Task: estimate the DFT (r2SCAN) result for orthorhombic Ba3Al3Si2 (space group Cmcm).
Answer: volume per atom 29.9 Å3/atom

Task: estimate the DFT (r2SCAN) result for Sr5Al10Si14O48 (space group P1).
Answer: nearest-neighbour Si–O distance 1.58 Å, nearest-neighbour Al–O distance 1.70 Å and nearest-neighbour Sr–O distance 2.38 Å

Task: estimate the r²SCAN with HSE06 band edges result for antisite strontium on the scandium sublattice (Sr_Sc) in orthorhombic Sr2ScGaO5 (in the growth that favours it most) (remark: further charges may be stable).
Answer: defect formation energy of the +1 charge state for EF at the valence band edge 3.12 eV, defect formation energy of the 0 charge state for EF at the valence band edge 2.75 eV and defect formation energy of the -1 charge state for EF at the valence band edge 3.84 eV

Q: What does hybrid DFT (HSE06) give for P substituting for N (site 4 of 5) in Hf8CN5 (space group P1) (1 in 10)?
A: The substitution energy E_sub is 2.43 eV.

Task: estimate the PBEsol+DMFT at 600 K with a fixed double counting, paramagnetic result for monoclinic Ti3VFe4Sb4 (space group Pm).
Answer: charge gap of the paramagnetic DMFT solution 0.0 eV, DMFT mass renormalization 2.48, γ_DMFT per f.u. 96.6 mJ/(mol K²), largest DMFT instantaneous on-site magnetic moment (z component) 2.49 μ_B and largest screened local moment along one axis from paramagnetic DMFT 1.57 μ_B

Task: estimate the DFT (r2SCAN) result for CoIrCuSi (space group F-43m).
Answer: magnetic moment per atom 0.00 μB per atom

Task: estimate the DFT (r2SCAN) result for monoclinic Ba2CePaN4 (space group P2/m).
Answer: volume per atom 18.4 Å3/atom

Task: estimate the r²SCAN+SOC result for 2H delafossite AgInO2.
Answer: electronic band gap at the r2SCAN+SOC level 0.74 eV
Measurements on AgInO2 (R-3m) find an optical gap of 2.1 eV (from a Tauc plot, at an unstated temperature, by diffuse reflectance, on a powder).